Computed values

Q: What does r²SCAN+SOC give for AgCuCdSnSe₄ in I4̄, no. 82 (remark: The undoped crystal's own electrons and holes change the coefficient by 10 μV/K or more up to 10¹⁹ per cm³ at 300 K, up to 10²⁰ at 600 K and up to 10²⁰ at 900 K, and the second set's often at heavier doping and lower temperature too. Those values, of which some even have their sign reversed, hang on the gap, and on giving electrons and holes the same relaxation time. r2SCAN usually makes a gap too narrow. HSE06 gives these bands a gap of 0.56 eV)?
A: The Seebeck coefficient α at 300 K without doping is -74 uV/K, the Seebeck coefficient α at 600 K without doping is -63 uV/K and the Seebeck coefficient α at 900 K without doping is -63 uV/K.

Task: estimate the r2SCAN meta-GGA result for CaO in P6₃/mmc, no. 194 ((0001) biaxial strain, ε = -0.75%) (remark: without LO-TO splitting).
Answer: ω_max(Γ) 541 cm-1
In experiments on unstrained CaO (Fm-3m), the highest zone-centre phonon is 295 cm⁻¹ (infrared dielectric response).

Q: What does r2SCAN meta-GGA give for Ca5Ge2N6 in C2/m?
A: The volume is 15.0 A^3/atom.

Task: estimate the r2SCAN meta-GGA result for Ba2ScO3F in I4mm.
Answer: energy above the hull (EAH) 0.0 meV/atom, cohesion energy 6.05 eV per atom and ρ_calc 5.52 g cm⁻³

Q: What does r²SCAN+U give for CaMnMo₂O₈ in I4̄m2, no. 119?
A: The volume is 14.0 A^3/atom.

Q: What does r²SCAN+rVV10 give for a hexagonal Ru(101̄0)/wurtz-stannite Cu₂MgSiSe₄(010) junction?
A: The minimum distance across the interface d_min is 2.46 Å and the potential step due to the interface dipole is 0.17 eV.

Q: What does r²SCAN+U give for EuNi2V2O8 in R-3?
A: The site-resolved magnetic moment (Eu) is 6.79 μB and the site-resolved magnetic moment (V) is 0.05 μB.

Q: What does r2SCAN meta-GGA give for Zr₃SiC₂ in P6₃/mmc, no. 194?
A: The volume is 15.2 A^3/atom.